Calculated properties

Ca8PdAu2 in Cm, no. 8 by r²SCAN → nearest neighbours (Ca–Au) 2.94 Å, nearest neighbours (Ca–Pd) 3.02 Å
LiYS2 in R-3m, no. 166 by r²SCAN → lattice constant a 3.904 Å, lattice constant c 18.48 Å, density 3.268 g/cm³, mean distance to the nearest neighbour 2.728 Å [experimental value: a = 3.898, c = 18.56 Å]
low-temperature Ag7PS6 argyrodite, Br on the S site, Wyck. 4a, frac. coords. 0.97 0.97 0.97, most defect-favoring growth limit by r²SCAN with HSE06 band edges → formation energy with Fermi level at valence band top (charge +1) -0.72 eV, formation energy with Fermi level at valence band top (charge -1) 2.95 eV
Re3Ga in Fm-3m, no. 225 by HSE → formation energy 0.17 eV/atom